Simulation summary

Formula & Space group & System & Theory & Remark & Result & measured \\
\hline
C$_{12}$H$_{17}$N$_3$O$_7$ & P$\bar{1}$ & - & r2SCAN+rVV10 & - & m$_h$* (3° from c) 18 mₑ & - \\
2H-gallium arsenide & - & O$_{\mathrm{As}}$, in the growth that favours it most & r2SCAN with HSE06 band edges & further charges may be stable & formation energy in the +1 charge state with the Fermi level at the valence band maximum 1.62 eV; formation energy in the 0 charge state with the Fermi level at the valence band maximum 2.59 eV; formation energy in the -1 charge state with the Fermi level at the valence band maximum 3.42 eV; formation energy in the -2 charge state with the Fermi level at the valence band maximum 5.10 eV; formation energy in the -3 charge state with the Fermi level at the valence band maximum 6.62 eV & - \\
Mg5Pd2AuIn2 & P4/mbm & - & DFT (r2SCAN) & - & average Bader charge of Mg 1.54 e; average Bader charge of Pd -2.09 e; average Bader charge of Au -2.50 e; average Bader charge of In -0.50 e & - \\
IrSbAs & P21/c & - & DFT (r2SCAN) & - & antimony electric field gradient (V$_{zz}$) -23.9 ×10²¹ V/m²; electric field gradient asymmetry η at the antimony nucleus 0.51; abs(C$_Q$) for Sb 314 MHz; highest pure quadrupole resonance frequency of antimony 90.0 MHz; arsenic electric field gradient (V$_{zz}$) -7.40 ×10²¹ V/m²; electric field gradient asymmetry η at the arsenic nucleus 0.99 & - \\
valentinite (antimony trioxide) & - & O$_{\mathrm{i}}$, in the growth that favours it most & r2SCAN with HSE06 band edges & further charges may be stable & formation energy in the 0 charge state with the Fermi level at the valence band maximum 1.34 eV; formation energy in the -2 charge state with the Fermi level at the valence band maximum 4.37 eV & - \\
TlAsTe$_2$ & R3m & - & r2SCAN+rVV10 & - & average volume per atom 30 Å³ per atom & - \\
Cd2OS & Cm & - & DFT (r2SCAN) & - & single-crystal elastic constant C11 113 GPa; single-crystal elastic constant C12 53.6 GPa; single-crystal elastic constant C13 57.9 GPa; single-crystal elastic constant C22 106 GPa; single-crystal elastic constant C23 56.9 GPa; single-crystal elastic constant C33 78.2 GPa & - \\
C$_{12}$H$_{14}$Cl$_4$N$_4$O$_2$Pt & P$\bar{1}$ & at 6 GPa & r2SCAN+D3(BJ) & - & average volume per atom 9 Å³ per atom & C12H14Cl4N4O2Pt (P-1) at ambient pressure: volume 11.25 Å³/atom (173 K, diffraction) \\
NaTiF4 & Pbcn & - & r2SCAN+U & - & rms vibrational amplitude of F in the a direction at 298 K 0.131 Å; r.m.s. amplitude of vibration of fluorine parallel to the b axis at 298 K 0.123 Å; 298 K rms displacement ⟨u_c²⟩^(1/2) of fluorine atoms 0.119 Å & - \\
MgPd$_8$Pt$_2$ & C2/m & - & DFT (r2SCAN) & - & average Bader charge of Mg 1.62 e; average Bader charge of Pd -0.16 e; average Bader charge of Pt -0.18 e & - \\
Cu2FeInS4 & I-42m & - & r2SCAN + spin-orbit coupling & - & Cu orbital magnetic moment (spin quantization axis along a) 0.005 Bohr magnetons & - \\
trippkeite copper(II) metaarsenite & - & - & DFT (r2SCAN) & - & abs(C$_Q$) for As 200 MHz; highest pure quadrupole resonance frequency of arsenic 100 MHz & - \\